Simulation summary

| Crystal | Symmetry | System | Theory | Remark | Result | experiment |
|---|---|---|---|---|---|---|
| Pd5AlSe | P4/mmm, #123 | - | r2SCAN | - | imaginary part of the dielectric constant due to interband transitions at 3 eV 11; imaginary part of the dielectric constant due to interband transitions at 5 eV 5.3 | - |
| BaZrO3 | I4/mcm, #140 | Nb substituting for Zr | HSE06 | - | E(+/0) - E_VBM 3.90 eV; E_CBM - E(+/0) 0.80 eV; E(0/-) - E_VBM 4.32 eV; E_CBM - E(0/-) 0.38 eV | - |
| Ca2CN2Cl2 | C2/m, #12 | - | HSE06+BSE | - | lowest direct exciton binding energy 1.484 eV; energy of the first bright exciton 5.319 eV; index of refraction at 589 nm (excitons included) 1.935 | - |
| Sc2NiPtAs2 | Pm, #6 | - | r2SCAN | - | number of electrons in occupied 3d states per Sc atom 1.9; occupied Sc 3d band centre relative to the VBM -2.84 eV; number of electrons in occupied 3d states per Ni atom 8.9; occupied Ni 3d band centre relative to the VBM -2.40 eV; number of electrons in occupied 5d states per Pt atom 8.9; occupied Pt 5d band centre relative to the VBM -4.23 eV | - |
| C18H17ClFNOS | P2_1, #4 | - | HSE06 | - | calculated minimum direct energy gap 3.90 eV; calculated fundamental gap including spin–orbit effects 3.87 eV | - |
| GeS | P6_3mc, #186 | - | HSE06 | - | calculated minimum direct energy gap 2.17 eV; calculated fundamental gap including spin–orbit effects 0.92 eV | GeS (Pnma): smallest direct gap 1.6 eV (single crystal, room-temperature absorption); GeS (orthorhombic, Pnma): band gap 1.8 eV |
| diamond cubic Si | Fd-3m | Sn on Si's site next to interstitial Cu | HSE06 | - | binding energy Eb for Sn_Si^× + Cu_i^• ⇌ (Sn_Si–Cu_i)^• (energy released on pairing) 0.06 eV; binding energy Eb for Sn_Si^× + Cu_i^× ⇌ (Sn_Si–Cu_i)^× (energy released on pairing) 0.03 eV | - |
| Ca5GeSi2 | I4/mcm, #140 | - | r2SCAN | - | modulus of rigidity 30.9 GPa; modulus of elasticity 74.6 GPa; negative ratio of transverse to axial strain 0.21; crystallographic density Dx 2.52 g/cc; hydrostatic bulk modulus 42.1 GPa; universal elastic anisotropy index 0.36 | - |
| 2H-NbTe2 | - | neutral Te interstitial, 24-atom simulation cell, Te-rich chemical potentials | optB88-vdW | doubtful: it includes the strain energy of another functional's geometry | formation energy E_f 3.09 eV | - |
| AuSb2F12 | P-1, #2 | - | r2SCAN+rVV10 | - | Sb–F nearest-neighbor distance 1.85 Å; Au–F nearest-neighbor distance 2.12 Å | - |
| TiPd5P | P4/mmm, #123 | - | r2SCAN | metallic, and in good metals electrons carry most of the heat | B/G 3.03; longitudinal elastic wave velocity (vl) 5.26 km/s; transverse speed of sound 2.52 km/s; average elastic wave velocity vm 2.83 km/s; Debye temperature 342 K; theoretical minimum κL 0.94 W m⁻¹ K⁻¹ | - |
| Ba2Pt4Zn5 | Fmmm, #69 | - | r2SCAN | - | imaginary part of the dielectric constant due to interband transitions at 0.5 eV 79; imaginary part of the dielectric constant due to interband transitions at 0.75 eV 47; imaginary part of the dielectric constant due to interband transitions at 1 eV 40; imaginary part of the dielectric constant due to interband transitions at 1.25 eV 27; imaginary part of the dielectric constant due to interband transitions at 1.5 eV 21; imaginary part of the dielectric constant due to interband transitions at 2 eV 17 | - |
| K2NiF4-type Sr2TiO4 | - | Li substituting for Sr | r2SCAN with HSE06 band edges | - | number of singly occupied orbitals in the +1 charge state 0.00; number of singly occupied orbitals in the 0 charge state 1; number of singly occupied orbitals in the -1 charge state 0.00 | - |
| Th2S3 | Pnma | - | r2SCAN | - | average volume per atom 23.5 Å3/atom | volume 23.61 Å³/atom (diffraction) |
| TaVW2 | Fm-3m, #225 | - | r2SCAN | - | Fermi-level density of states g(EF) in the presence of SOC 0.81 per eV per atom; atomisation energy per atom including spin-orbit effects 6.87 eV atom⁻¹ | - |
| MgSc2S4 | Imma, #74 | - | r2SCAN | - | calculated minimum direct energy gap 1.34 eV | MgSc2S4 (Fd-3m): band gap 3.0 eV (powder, 300 K, optical) |
| K4Pd2PoSe2S | Cm, #8 | - | HSE06 with spin-orbit coupling | - | energy gap Eg from the HSE06 hybrid functional with spin–orbit interaction 0.94 eV; HSE06 spin splitting at the valence band maximum 297 meV; linear spin-splitting coefficient at the valence band maximum (HSE06) 1.70 eV Å; proportion of Rashba-type spin texture at the VB edge calculated with HSE06 51 %; fraction of the valence-band-edge spin texture along a single axis (HSE06) 100 %; overall single-axis fraction of the VBM spin texture (HSE06) 100 % | - |
| ZnWO4 | P2/c | +2% uniaxial strain along [010] | HSE06+BSE | - | lowest direct exciton binding energy 0.418 eV; energy of the first bright exciton 4.163 eV; index of refraction at 589 nm (excitons included) 2.315 | unstrained ZnWO4 (P2/c): refractive index 2.2 |
| pseudocubic CdIn2Se4 | - | - | r2SCAN+rVV10 | - | average phonon frequency of the Cd atoms 101 cm⁻¹; average phonon frequency of the In atoms 124 cm⁻¹; average phonon frequency of the Se atoms 144 cm⁻¹ | - |
| FrCOF3 | P2_1/c, #14 | - | r2SCAN | - | hull distance 0.0 meV per atom; crystallographic density Dx 4.40 g/cc; formation energy per atom including spin-orbit coupling -2.120 eV atom⁻¹ | - |
| NiS(10-11) deposited on BaS3(001) | - | - | r2SCAN+rVV10 | - | minimum atom–atom distance between film and substrate 2.17 Å; interface dipole 0.06 eV | - |
| CsGeB3O7 | Pna2_1, #33 | - | HSE06 | - | calculated minimum direct energy gap 6.64 eV | band gap 5.76 eV |
| LaYZn2Ga2 | P-3m1, #164 | - | r2SCAN | - | Bader partial charge averaged over La sites 1.40 e; Bader partial charge averaged over Y sites 1.62 e; Bader partial charge averaged over Zn sites -0.53 e; Bader partial charge averaged over Ga sites -0.98 e | - |
| CaCd2As2(0001) on RuTe2(111) | - | - | r2SCAN+rVV10 with HSE06 band edges | - | band offset VBM(CaCd2As2) − VBM(RuTe2) 0.47 eV; band offset CBM(CaCd2As2) − CBM(RuTe2) 0.67 eV | - |
| Sn3Ge12Si | R3m, #160 | under biaxial strain of +1.6% in the (0001) plane | r2SCAN | - | average in-plane normal stress (+ tensile, − compressive) 2.203 GPa | - |
| Ca2W3O8 | Cm | - | HSE06+SOC | - | intrinsic thermopower at 900 K -72 μV K⁻¹ | - |
| HfPdCu | I4mm, #107 | under biaxial strain of -0.5% in the (110) plane | PBEsol | - | electronic DOS in a window of about ±0.2 eV centered on the Fermi energy 0.396 states/eV per atom; mean Fermi velocity ⟨vF⟩ 4.957 10⁵ m/s; strain energy 0.932 meV per atom; average in-plane normal stress (+ tensile, − compressive) -1.931 GPa | - |
| ZnIrF6 | R-3 | - | r2SCAN | - | in-plane electron effective mass m*ab 37 mₑ; electron m* (∥ c) 10 mₑ | - |
| K5Na3Mo4O16 | P1, #1 | O interstitial | r2SCAN with HSE06 band edges | - | number of singly occupied orbitals in the +1 charge state 1; number of singly occupied orbitals in the 0 charge state 0.00; number of singly occupied orbitals in the -1 charge state 1; number of singly occupied orbitals in the -2 charge state 0.00 | - |
| Hf2FeCoRh2Al2 | P-4m2 | - | r2SCAN | - | size of the Al NMR quadrupolar coupling CQ 0.723 MHz; highest Al NQR frequency 0.194 MHz | - |
| Zr6PtSb2 | P-62m, #189 | - | HSE06 | without LO-TO splitting | highest optical phonon frequency at Γ 227 cm⁻¹ | - |
| CuHg2AlS4 | I-4, #82 | N substituting for S | r2SCAN with HSE06 band edges | - | number of singly occupied orbitals in the +2 charge state 1; number of singly occupied orbitals in the +1 charge state 0.00; number of singly occupied orbitals in the -1 charge state 0.00 | - |